a learned potential, Reuss's bound at 300 K, on a structure that the potential relaxed and DFT didn't predicts that HfVCo in Imma has a MLFF Reuss bound on the bulk modulus at T = 300 K of 162.0 GPa.
PET-OMat-S (machine-learned potential) gives NiAlAs in F4̄3m a V/N of 15.2 Å³ per atom.
r²SCAN gives a Ge₃Si₆C(112̄0) slab in R3m (film thickness 5.6 Å) (remark: doubtful: the cells may differ in a second way, such as a distortion that only some of them made, so their differences needn't come from the stated change) a density of states within about 0.2 eV of the Fermi energy of 0.243 states/eV per atom.
LDA predicts that a KTl(101̄0) slab in P6₃/mmc (film thickness 13.9 Å) (remark: doubtful) has a WF of 2.59 eV.
r2SCAN + SOC predicts that free carriers (electrons) in silicon(IV) selenide in P2₁/c has a Seebeck coefficient S at T = 600 K and doping concentration 1e+18 cm⁻³ of -671 μV K⁻¹, a Seebeck coefficient S at T = 600 K and doping concentration 1e+19 cm⁻³ of -473 μV K⁻¹, a Seebeck coefficient S at T = 600 K and doping concentration 1e+20 cm⁻³ of -276 μV K⁻¹ and a Seebeck coefficient S at T = 600 K and doping concentration 1e+21 cm⁻³ of -94 μV K⁻¹.
r²SCAN predicts that Ca₂La₄Sn₂ON in I4/mmm has a V/N of 25.3 Å³ per atom.
vdW-DF-cx gives a MgYZn(101̄0) slab in P6̄2m (film thickness 12.9 Å) (remark: doubtful: it includes the strain energy of another functional's geometry) a γ_surf of 1.61 J m⁻².
r2SCAN+rVV10 gives TaSeS in P3m1 a hyperbolic bandwidth of 0.12 eV and a mean imaginary part of the interband dielectric function from 800 to 2500 nm of 11.
r2SCAN+rVV10 gives Yb(IO₃)₃·2H₂O in P1̄ a K_0 of 34 GPa.
PET-OMat-S (machine-learned potential) gives Li2MgSnS4 in P2/m (on the lattice of Li2MgSnSe4) a lowest optical phonon frequency at Γ (imaginary shown as negative) of -95.72 cm-1.
r²SCAN gives RhBe in Pm3̄m a plasma energy ħω_p of 8.8 eV, a ⟨v_F²⟩^(1/2) of 0.71 ×10⁶ m/s, a N_↑(E_F) + N_↓(E_F) of 0.63 per eV per atom, a dimensionless electron–phonon coupling (EPC) strength λ of 0.36, a λ_tr of 0.47 and a phonon energy at which the cumulative transport electron-phonon coupling reaches half its total of 21 meV.
r2SCAN+rVV10 gives C₈H₁₇B₁₀NO in P2₁ a modulus of rigidity of 4.4 GPa, a Young's modulus (Y) of 11.6 GPa, a Poisson's coefficient ν of 0.32, a density ρ of 1.25 g/cc, a bulk modulus −V(∂P/∂V) of 10.7 GPa and a universal anisotropy index A^U of 1.3.
r²SCAN predicts that a Ti₈CN₄(0001) slab in R3̄m (terminated by a half layer of C over 4 Ti) has a WF of 5.07 eV.
r²SCAN gives SrZrGeO₅ in C2/c (T = 300 K) a 50% thermal conductivity accumulation frequency at 100 nm grain size of 117 cm-1 and a 90% thermal conductivity accumulation frequency at 100 nm grain size of 554 cm-1.
r²SCAN gives Mg3Ag3In2 in Pmmn an interband imaginary permittivity ε″ at 3 eV of 9.2 and an interband imaginary permittivity ε″ at 5 eV of 1.7.
r2SCAN+rVV10 gives Ba₂AlTiTe₅ in Cmc2₁ a Ti quadrupolar coupling magnitude of 35.8 MHz and a frequency of the uppermost Ti NQR line of 7.65 MHz.
r²SCAN predicts that Ba₅Au₂In in I4/mcm has an enthalpy of formation of -0.57 eV per atom.
r2SCAN+rVV10 predicts that trigonal ditantalum nitride (0001) deposited on cubic rubidium sulfide (111) (remark: this method failed a lab check: work of separation) has a work of separation of 0.937 J m⁻².
r²SCAN predicts that FePt4Ni4 in I4/mmm has an enthalpy of formation of -0.20 eV per atom.
r2SCAN+rVV10 predicts that InSbTe₃ in R3m has an rms atomic displacement of indium per Cartesian direction at 0 K of 0.047 Å, an rms atomic displacement of antimony per Cartesian direction at 0 K of 0.043 Å and an rms atomic displacement of tellurium per Cartesian direction at 0 K of 0.042 Å.
r²SCAN predicts that Li2GeF6 in P42/mnm (at 300 K) has a frequency at which the normalised accumulated lattice thermal conductivity reaches 50% of 77 cm-1 and a frequency at which the normalised accumulated lattice thermal conductivity reaches 90% of 225 cm-1.
rev-vdW-DF2 gives PbCu₂O₂ in C2/c an enthalpy of formation of -0.78 eV per atom.
HSE06 gives RbPb₂Br₅ in I4/mcm a computed lowest direct bandgap of 4.16 eV. Measurements on it find an optical gap of 3.47 eV (polarized optical absorption edge).
HSE06 predicts that BaSm₂O₄ in Pnma (remark: 4f levels left out) has a computed E_g of 4.62 eV.
HSE06 gives WMn₂Zn in P4/mmm a total magnetic moment per atom of 1.44 μB/atom.
r2SCAN with HSE06 band edges gives antisite Rb on the Li sublattice in RbLiHfS₃ in Cmcm (in the growth environment that most promotes this defect) (remark: further charges may be stable) a formation energy with the Fermi level at midgap of 3.54 eV.
r2SCAN+U gives CoW₃(PO₄)₆ in R3 a V/N of 13.7 Å³ per atom.
a dielectric-dependent hybrid + SOC gives the junction between SrZr₀.₂₅Ti₀.₇₅O₃ and potassium niobate, (001) orientation, at the in-plane lattice constant of SrTiO₃ a band offset VBM(SrZr₀.₂₅Ti₀.₇₅O₃) − VBM(KNbO₃) of -0.0925 eV, a computed energy gap of SrZr₀.₂₅Ti₀.₇₅O₃ of 3.74 eV and a computed energy gap of KNbO₃ of 2.98 eV.
HSE06 predicts that TlNbOBr₄ in C2 ([010]–[100] shear strain: +1.8%) has a computed E_g of 1.78 eV.
r²SCAN gives a ScNbB₃(170) slab in Cmcm a WF of 4.16 eV.
PBEsol gives Fe₂PtNi₃ in P4/mmm ((001) biaxial strain, ε = -0.8%) a unit-cell parameter a of 2.544 Å, a c of 10.68 Å, a density ρ of 11.61 g/cc, an average nearest-neighbor distance ⟨d_NN⟩ of 2.490 Å, a minimum first-shell coordination distance d_min of Pt of 2.544 Å and a longest Pt bond length in the first coordination shell of 2.634 Å.
SCAN0 gives In₂Ge₂O₅ in P3̄m1 a threshold energy for strong absorption (10 per micrometer) of 3.103 eV, a power reflection coefficient at 589 nm of 23.12 %, a refractive index at 589 nm of 2.851, an Im(ñ) at 589 nm of 0.059, a refractive index at 193 nm of 2.478 and an Im(ñ) at 193 nm of 1.547.